Computed values

Task: estimate the r²SCAN+U result for TlFeCrO5 in Ima2.
Answer: largest atomic moment 3.66 μB, magnetisation 0.00 T and lead of parallel spins over the best other order -196 meV per magnetic atom

Q: What does r2SCAN meta-GGA give for FeAsSe in P21/c?
A: The electronic permittivity is 23.05, the lowest optical vibration is 124 cm⁻¹, the highest vibration at Γ, with the longitudinal shift is 374 cm⁻¹, the largest principal refractive index is 4.83 and the mean Born charge of Fe is -5.75 e.

Task: estimate the r²SCAN+D4 result for AlLiSi2O6 in P1.
Answer: formation energy -3.01 eV/atom
As measured, AlLiSi2O6 (α-spodumene, C2/c) has a formation enthalpy of -3047 kJ/mol, or -3.1576 eV/atom (298 K).

Q: What does r2SCAN meta-GGA give for Cd2TeS in P4/mmm?
A: The density is 6.530 g/cm³, the mean distance to the nearest neighbour is 2.893 Å, the mean distance from Te to its 6 nearest neighbours is 2.902 Å and the mean distance from S to its 6 nearest neighbours is 2.902 Å.

Task: estimate the r²SCAN+rVV10 result for HfCs2F6 in P-3m1.
Answer: lowest optical vibration at Γ 64 cm⁻¹ and highest vibration at Γ, with the longitudinal shift 586 cm⁻¹

Task: estimate the PBE0+D3(BJ) result for a (100) film of SrCaTi2O6 (about 8 Å thick, with S for the outermost O).
Answer: calculated band gap 3.13 eV

Task: estimate the LAK result for B2AsSb in P-4m2 (+2.4% biaxial strain parallel to (001)).
Answer: lowest optical phonon at the zone centre (negative if imaginary) 168.3 cm⁻¹

Q: What does r²SCAN+U give for monoclinic MnLi2O3?
A: The lead of parallel spins with both orders on one structure is -0.4 meV per magnetic atom, the change of the lead of parallel spins for each 1% more volume is 0.04 meV per magnetic atom, the excess volume of parallel spins over the opposed order is 0.01 %, the size of the moments with parallel spins over that in the opposed order is 1.00, the size of the change in the lead of parallel spins for 1% more volume is 0.04 meV per magnetic atom and the size of the change of volume that would bring the two orders level is 10.9 %.

Q: What does DFT-LDA give for MgZnS2 in P-4m2?
A: The bulk modulus is 73 GPa.

Task: estimate the HSE06 hybrid DFT result for HgSO3F in P-1.
Answer: calculated least direct gap 4.87 eV

Task: estimate the r2SCAN meta-GGA result for AlRuWTi in F-43m.
Answer: lowest optical phonon at the zone centre (negative if imaginary) 41.82 cm⁻¹

Q: What does DFT (PBE) give for BiAu2InSb2(11-20) in R3m (4.6 Å thick layer)?
A: The surface ionization energy is 4.51 eV.

Q: What does DFT (PBEsol) give for Zn4TeO7 in F-43m?
A: The shear modulus (Hill average) is 30.89 GPa, the Young's modulus (Hill average) is 86.09 GPa, the elastic constant C11 is 154.2 GPa, the elastic constant C12 is 125.0 GPa, the elastic constant C44 is 50.73 GPa and the Poisson's ratio (Hill average) is 0.394.

Task: estimate the r2SCAN meta-GGA result for Cl substituting for O (6-fold site) in Sr2HfRuO6 in I4/m (8.33% Cl) (remark: doubtful: the average over energy may be far from the value at the Fermi level itself, and can even change the other way).
Answer: density of states within about 0.4 eV of the Fermi level 0.222 states/eV per atom and spin polarisation near the Fermi level -93.16 %

Q: What does PET-OMAD-S (machine-learned potential) give for Bi3Mg6Sb in Cm?
A: The bulk modulus is 38 GPa.

Task: estimate the r2SCAN meta-GGA result for TbTa4C5 in R-3m.
Answer: volume 11.9 Å³/atom

Task: estimate the r²SCAN+D3(BJ) result for a sheet of HfZr2Se6 in R-3 (4 layers).
Answer: cleavage energy 0.36 J/m2

Q: What does r²SCAN+rVV10 give for CsCl-type TlCl?
A: The density is 7.29 g/cm³, the energy above competing phases is -215 meV/atom and the cohesive energy is 3.05 eV/atom.
Measurements on it find a density of 7 g/cm³ (cubic, 293 K) and a cohesive energy of 121.7 kcal/mol.

Task: estimate the r²SCAN+SOC result for β1-Cu3Al in Fm-3m.
Answer: density of states within about 0.2 eV of the Fermi level 0.255 states/eV per atom and mean Fermi velocity 12.21 10⁵ m/s

Task: estimate the DFT (PBEsol) result for Rb2CsI3 in P-3m1.
Answer: static dielectric constant 8.2

Q: What does r2SCAN meta-GGA give for WB in Pnma?
A: The volume is 10.4 Å³/atom.
Experimentally, WB (I41/amd) has a volume of 10.27 Å³/atom (diffraction).

Task: estimate the PBEsol, quasi-harmonic to first order result for NbZrSi in P4/nmm.
Answer: mean linear thermal expansion at 300 K by PBEsol 6.0 10⁻⁶/K, mean linear thermal expansion from 300 to 1000 K by PBEsol 6.5 10⁻⁶/K and mean Grüneisen parameter at 300 K by PBEsol 1.35

Task: estimate the PET-OMAD-S (machine-learned potential) result for CuY in R-3m.
Answer: volume 20.1 Å³/atom

Q: What does r2SCAN meta-GGA give for K2NiF4-type ZnRb2F4 in I4/mmm?
A: The net magnetic moment is 0.00 μB/atom.

Task: estimate the r²SCAN+rVV10 result for Eu3BrCl5 in P3m1.
Answer: formation energy -2.72 eV/atom

Q: What does DFT (PBE) give for SrLi2As2 in I4/mmm?
A: The density is 4.02 g/cm³, the cohesive energy is 3.01 eV/atom and the states at Fermi level is 0.13 per eV per atom.

Task: estimate the HSE06 hybrid DFT result for W2In2BaO8 in R-3m.
Answer: calculated band gap 1.79 eV

Q: What does DFT (PBEsol) give for Ag in Fm-3m (-2% biaxial strain parallel to (001))?
A: The phonon-limited resistivity at 300 K is 1.6 μΩ cm.
Measurements on unstrained Ag (Fm-3m) find a resistivity of 1.59 μΩ cm (bulk).

Task: estimate the r2SCAN meta-GGA result for ZnCu3Lu4O12 in Pm.
Answer: volume 11.7 Å³/atom

Q: What does r2SCAN meta-GGA give for Pb2Lu in Cmcm?
A: The net magnetic moment is 0.00 μB/atom.

Q: What does DFT (PBE) give for TiTaGe2Si2 in F222?
A: The density of states within about 0.2 eV of the Fermi level is 0.301 states/eV per atom, the shear modulus (Hill average) is 103.5 GPa and the Young's modulus (Hill average) is 250.4 GPa.

Task: estimate the r²SCAN+rVV10 result for Ag3I5 in C2.
Answer: density 5.63 g/cm³, energy above competing phases 24 meV/atom and cohesive energy 2.27 eV/atom